crystal; space group; case; expt.; theory; remark; result
Ge3Si2C; P3m1; -; -; r2SCAN; -; density of states within about 0.2 eV of the Fermi level 0.090 states/eV per atom
CoCuIn; I4mm; at 8 GPa; -; N12; -; "density of states within about 0.2 eV of the Fermi level 0.565 states/eV per atom; mean Fermi velocity 3.491 10⁵ m/s"
CdZnCuTi; Pmmm; -; -; MS-B86bl; -; density of states within about 0.2 eV of the Fermi level 0.713 states/eV per atom
CuMnSrP2; I-4m2; -; -; HSE06; not the ground state; "density of states within about 0.2 eV of the Fermi level 0.193 states/eV per atom; spin polarisation near the Fermi level 99.97 %; largest spin moment on one atom 4.073 μB"
Nb2WAu2; I4/mmm; -; -; optB88-vdW; -; density of states within about 0.2 eV of the Fermi level 0.563 states/eV per atom
InSr3O; Pm-3m; under biaxial strain of -2% in the (001) plane; -; rev-vdW-DF2; -; "density of states within about 0.2 eV of the Fermi level 0.908 states/eV per atom; mean in-plane stress, positive in tension -1.172 GPa"
Cu2Zr; Cmcm; -; -; HSE06; -; density of states within about 0.2 eV of the Fermi level 0.724 states/eV per atom
Co2B; I4/mcm; -; ordered moment 0.8 μB (tetragonal CuAl2-type, for Co); PBEsol; -; "density of states within about 0.2 eV of the Fermi level 1.047 states/eV per atom; spin polarisation near the Fermi level -49.25 %; largest spin moment on one atom 0.950 μB"
Al4Fe5Si(110) slab; P4/mmm; 4.0 Å slab; -; PBEsol; doubtful; density of states within about 0.2 eV of the Fermi level 0.983 states/eV per atom
Cu2NiRu(11-20) slab; R3m; 5.1 Å slab; -; HSE06; doubtful: the cells may be in different spin or electronic states, so their differences needn't come from the stated change; density of states within about 0.2 eV of the Fermi level 0.374 states/eV per atom
GeSi2C2Sn; P3m1; -; -; r²SCAN+SOC; -; density of states within about 0.2 eV of the Fermi level 0.121 states/eV per atom
HgBaAsH; P4/nmm; under biaxial strain of -1% in the (001) plane; -; MGGAC; -; density of states within about 0.2 eV of the Fermi level 0.046 states/eV per atom